| crystal | space group | case | method | remark | result | experiment |
|---|---|---|---|---|---|---|
| Co2Zn2Ge | P-3m1 | - | PBEsol | - | formation energy from the elements -0.11 eV/atom | - |
| La2CuSnO6 | P21/m | - | r2SCAN+U | - | 5s orbital population per Sn atom (occupied states) 0.6; occupied Sn 5s band centre relative to the VBM -6.67 eV; 5p orbital population per Sn atom (occupied states) 0.9; occupied Sn 5p band centre relative to the VBM -4.04 eV; 2p orbital population per O atom (occupied states) 4.9; occupied O 2p band centre relative to the VBM -2.31 eV | - |
| MgVN2 | P63/mmc | on the lattice of MgMoN2 | LDA | - | density of electronic states g(E) within roughly 0.2 eV on either side of the Fermi level 0.533 states/eV per atom; spin polarization P close to the Fermi level -22.03 %; maximum site-projected spin moment 0.445 μ_B | - |
| ZnCuSi | F-43m | - | r2SCAN | - | volume per atom 15.0 Å3/atom | - |
| Li2ZnGe | F-43m | - | r2SCAN | - | volume per atom 14.2 Å3/atom | volume = 14.28 Å³/atom (diffraction) |
| Au3Ag12In | P4/mmm | neutral missing Au atom (site 1 of 2), 32-atom cell | MS-B86bl | - | density of electronic states g(E) within roughly 0.4 eV on either side of the Fermi level 0.286 states/eV per atom | - |
| LaPdSnGe | Cmcm | - | r2SCAN | - | La-5d N(EF) per eV per La atom 0.47; La-4f N(EF) per eV per La atom 0.095; Pd-4d N(EF) per eV per Pd atom 0.22; Sn-5s N(EF) per eV per Sn atom 0.030; Sn-5p N(EF) per eV per Sn atom 0.27; Ge-4s N(EF) per eV per Ge atom 0.052 | - |
| La2Sb5 | P21/m | - | r2SCAN+rVV10 | - | La-5d N(EF) per eV per La atom 0.021; La-4f N(EF) per eV per La atom 0.006; Sb-5s N(EF) per eV per Sb atom 0.004; Sb-5p N(EF) per eV per Sb atom 0.026 | - |
| Sc2Pd5Zn | Pbam | - | r2SCAN | - | mean Sc Bader volume 9.8 Å^3; mean Pd Bader volume 18.3 Å^3; mean Zn Bader volume 12.9 Å^3 | - |
| NbVNi4 | Pmmn | - | PET-OMat-S (machine-learned potential) | without LO-TO splitting | highest-frequency Γ mode without LO–TO splitting 314 cm-1 | - |
| CrCo2Pt3 | Cmmm | - | r2SCAN | - | density of states at the Fermi level with spin-orbit coupling 0.58 per eV per atom; atomization energy per atom with SOC 4.91 eV/atom | - |
| Sc2MgCoC | P4/mmm | - | r2SCAN | - | optical reflectivity R at 450 nm 51 %; optical reflectivity R at 550 nm 46 %; optical reflectivity R at 633 nm 47 %; optical reflectivity R at 650 nm 47 % | - |